Calculations on tetragonal Pt4 V1 (I4/m) with r2SCAN meta-GGA yield a calculated band gap of 0.00 eV.

With B1WC, we obtain for Cs3NaTe4 (Immm) (-0.8% uniaxial strain along [001]) a calculated band gap of 1.19 eV.

Calculations on tetragonal Cd1 Mg1 Se2 (P4̄m2) with HSEsol yield a calculated band gap of 2.32 eV.

With r2SCANh, we obtain for Bi17In6AsO36 (P1) a calculated band gap of 3.21 eV.

With r2SCAN meta-GGA, we obtain for tetragonal Hf1 N3 Ru1 Ti1 (I4mm) (constrained to the HfTiNbN₃ lattice) a calculated band gap of 0.00 eV.

With r2SCAN+rVV10, we obtain for Rb2Tl2Te2S (C2/m) a calculated band gap of 0.00 eV.

With HSE06+D3, we obtain for triclinic C₁₂H₄F₄Cl₂Se₂ (P1̄) (-0.5% axial strain in the [010] direction) a calculated band gap of 2.62 eV.

Calculations on delafossite copper scandium oxide (R3̄m) with HSE06 hybrid DFT yield a calculated band gap of 3.60 eV. When it is measured, the optical gap is 3.88 eV (3-layer polytype, powder, UV-vis absorption spectra).

Calculations on orthorhombic Al1 As3 Sr3 (Cmce) with HSE06 hybrid DFT yield a calculated band gap of 1.58 eV.

Calculations on cubic Li₃PS₄ (lithium orthothiophosphate) (P4̄3m) with B1WC yield a calculated band gap of 4.35 eV.

Calculations on cubic Mg1 Rh1 Sb1 (F4̄3m) with r2SCAN meta-GGA yield a calculated band gap of 0.00 eV.

Calculations on tetragonal SrN₂ (strontium pernitride) (I4/mmm) with HSE06 hybrid DFT yield a calculated band gap of 0.94 eV.

Calculations on rhombohedral Bi6 Ga1 In8 (R3̄) with r2SCAN+rVV10 yield a calculated band gap of 0.00 eV.

Calculations on tetragonal B3 C1 Mn8 (P422) with HSE06 hybrid DFT yield a calculated band gap of 0.00 eV.

Calculations on tetragonal Cd1 S4 Si1 Zn1 (I4̄) with TASK yield a calculated band gap of 3.98 eV.

With r2SCAN meta-GGA, we obtain for orthorhombic Cu1 Hf1 Mn1 S4 (Imma) a calculated band gap of 0.00 eV.